Computed values

Formula	Space group	System	Theory	Result	experimental value
rhombohedral CuScO₂	-	-	r2SCAN+U, quasi-harmonic to first order, at constant pressure, with the electrons' part, if any	constant-pressure heat capacity C_p at 300 K calculated with r2SCAN+U 78.8 J/(mol K)	-
TcPt₃O₆	Cmmm, No. 65	+3% biaxial strain parallel to (010)	PBEsol+DMFT	electronic specific heat coefficient C_el/T 6.39 mJ/(mol K²)	-
ZrTaAlC	P-6m2	-	r2SCAN	distance to the convex hull 71 meV per atom; cohesive energy 6.88 eV atom⁻¹; DOS(E_F) 0.40 per eV per atom; bare Sommerfeld coefficient 3.76 mJ/(mol K²); crystal density 8.27 g/cc; formation enthalpy with spin-orbit coupling -0.671 eV atom⁻¹	-
CaSn(BO3)2	R-3	-	r2SCAN	isochoric heat capacity C_V at T = 50 K 17 J/(mol K); isochoric heat capacity C_V at T = 100 K 58 J/(mol K); isochoric heat capacity C_V at T = 200 K 120 J/(mol K); isochoric heat capacity C_V at T = 298 K 157 J/(mol K); isochoric heat capacity C_V at T = 600 K 211 J/(mol K); isochoric heat capacity C_V at T = 1000 K 233 J/(mol K)	-
WMoAl₂N₄	P3m1, No. 156	(112̄0) surface, 7.5-Å-thick slab	PBEsol+DMFT	electronic specific heat coefficient C_el/T 4.720 mJ/(mol K²)	-
Sc₂Pt₂GaGe₃	Cm, No. 8	-	r2SCAN	distance to the convex hull 90 meV per atom; cohesive energy 5.03 eV atom⁻¹; DOS(E_F) 0.22 per eV per atom; bare Sommerfeld coefficient 4.24 mJ/(mol K²); crystal density 9.16 g/cc; formation enthalpy with spin-orbit coupling -0.785 eV atom⁻¹	-
Mg₂MnO₄	Cmmm, No. 65	-	r2SCAN+U	S_vib(50 K) 2.1 J/(mol K); S_vib(100 K) 11.9 J/(mol K); S_vib(200 K) 51.1 J/(mol K); S_vib(298 K) 93.8 J/(mol K); S_vib(600 K) 194.6 J/(mol K); S_vib(1000 K) 278.6 J/(mol K)	-
W₃MoN₄	Pmm2, No. 25	-	PBEsol+DMFT	electronic specific heat coefficient C_el/T 10.592 mJ/(mol K²)	-
SrNbRuAs₂	I4̄m2, No. 119	-	r2SCAN	distance to the convex hull 108 meV per atom; cohesive energy 4.82 eV atom⁻¹; DOS(E_F) 0.45 per eV per atom; bare Sommerfeld coefficient 5.25 mJ/(mol K²); crystal density 6.75 g/cc	-
Mn₃FeB₃C	Pm, No. 6	+0.8% biaxial strain parallel to (001)	PBEsol+DMFT	electronic specific heat coefficient C_el/T 61.208 mJ/(mol K²)	-
KCu₆Cl₁₂	R3̄, No. 148	-	r2SCAN+U+rVV10	distance to the convex hull 28 meV per atom; DOS(E_F) 0.49 per eV per atom; bare Sommerfeld coefficient 21.8 mJ/(mol K²); crystal density 3.32 g/cc	-
FeTiTe₂	Pmna, No. 53	-	r2SCAN+rVV10	distance to the convex hull 104 meV per atom; cohesive energy 4.23 eV atom⁻¹; DOS(E_F) 0.31 per eV per atom; bare Sommerfeld coefficient 2.88 mJ/(mol K²); crystal density 6.18 g/cc; formation enthalpy with spin-orbit coupling -0.512 eV atom⁻¹	-
rocksalt ScP	-	-	PBEsol	coefficient of linear expansion at 300 K averaged over the three principal axes 9.281 ppm/K; heat-capacity-weighted average of the mode Grüneisen parameters at 300 K 1.434; constant-pressure heat capacity at 300 K 44.42 J/(mol K); absolute entropy at 298.15 K 45.76 J/(mol K)	-
Ti₂S	P6₃/mmc, No. 194	at the lattice parameters of Hf₂S	PBEsol+DMFT	electronic specific heat coefficient C_el/T 7.539 mJ/(mol K²)	-
Ni₃Pt₄Ga	I4/mmm, No. 139	-	r2SCAN	distance to the convex hull 5 meV per atom; cohesive energy 5.23 eV atom⁻¹; DOS(E_F) 0.73 per eV per atom; bare Sommerfeld coefficient 13.84 mJ/(mol K²); crystal density 15.85 g/cc; formation enthalpy with spin-orbit coupling -0.279 eV atom⁻¹	-
MgIn2Te4	R-3m	-	r2SCAN+rVV10	S_vib(50 K) 63.7 J/(mol K); S_vib(100 K) 140.7 J/(mol K); S_vib(200 K) 245.0 J/(mol K); S_vib(298 K) 311.5 J/(mol K); S_vib(600 K) 431.2 J/(mol K); S_vib(1000 K) 520.1 J/(mol K)	-
GaAl4Sb5	Imm2	-	r2SCAN+rVV10	S_vib(50 K) 47 J/(mol K); S_vib(100 K) 122 J/(mol K); S_vib(200 K) 246 J/(mol K); S_vib(298 K) 333 J/(mol K); S_vib(600 K) 500 J/(mol K); S_vib(1000 K) 625 J/(mol K)	-
La2Cu3Zn2	Cmcm	-	r2SCAN	distance to the convex hull 33 meV per atom; cohesive energy 3.45 eV atom⁻¹; DOS(E_F) 0.64 per eV per atom; bare Sommerfeld coefficient 10.57 mJ/(mol K²); crystal density 7.18 g/cc	-
La₄Zn₃Bi₈	I4̄2m, No. 121	-	r2SCAN+rVV10	distance to the convex hull 21 meV per atom; cohesive energy 3.53 eV atom⁻¹; DOS(E_F) 0.26 per eV per atom; bare Sommerfeld coefficient 9.3 mJ/(mol K²); crystal density 9.23 g/cc; formation enthalpy with spin-orbit coupling -0.690 eV atom⁻¹	-
BaAuF	Cmcm	-	r2SCAN+rVV10	distance to the convex hull 87 meV per atom; cohesive energy 4.72 eV atom⁻¹; DOS(E_F) 0.06 per eV per atom; bare Sommerfeld coefficient 0.45 mJ/(mol K²); crystal density 8.19 g/cc; formation enthalpy with spin-orbit coupling -2.391 eV atom⁻¹	-
cubic SrVO₃	Pm3̄m, No. 221	-	PBEsol+DMFT	electronic specific heat coefficient C_el/T 7.855 mJ/(mol K²)	Sommerfeld coefficient 8.2 mJ/(mol K²) (from about 0.5 to 20 K, by heat-pulse calorimetry, on a polycrystal)
NbO₂	P1̄, No. 2	-	PBEsol+DMFT	electronic specific heat coefficient C_el/T 2.130 mJ/(mol K²)	-
Sc₃Ru₃Ge₂Si	P6̄2m, No. 189	-	r2SCAN	distance to the convex hull 0.0 meV per atom; cohesive energy 5.78 eV atom⁻¹; DOS(E_F) 0.24 per eV per atom; bare Sommerfeld coefficient 5.13 mJ/(mol K²); crystal density 7.17 g/cc	-
NbCo	P4/mmm	-	PBEsol+DMFT	electronic specific heat coefficient C_el/T 6.108 mJ/(mol K²)	-